We ran BEEF-vdW on FeB-type PtY (compare: elements) and found that its formation energy in BEEF-vdW is -1.266 eV per atom and its spread of the formation energy over BEEF-vdW's ensemble is 0.192 eV per atom. Measurements on it find a formation enthalpy of -208 kJ/mol (powder, direct synthesis calorimetry at 1473 K). We ran r²SCAN with spin–orbit coupling on holes in LaCuSe2 [P21/c] and found that its highest power factor over relaxation time (300 K) is 4.2 ×10¹⁰ W/(m K² s), its highest power factor over relaxation time (600 K) is 13 ×10¹⁰ W/(m K² s) and its highest power factor over relaxation time (900 K) is 21 ×10¹⁰ W/(m K² s).